First-principles data

compound  space group  functional  r2SCAN Reuss-averaged bulk modulus at 300 K [GPa]  observed
chalcopyrite ZnSiAs₂  No. 122  r²SCAN, Reuss's bound at 300 K  74.8  -
γ-Ca₂SiO₄  -  r²SCAN, Reuss's bound at 300 K  93.0  Ca2SiO4 (P21/c): bulk modulus = 103 GPa (powder)
BaCaLa₂O₂F₆  No. 51  r²SCAN, Reuss's bound at 300 K  84.7  -
SrCu₄Sn₂  No. 140  r²SCAN, Reuss's bound at 300 K  77.1  -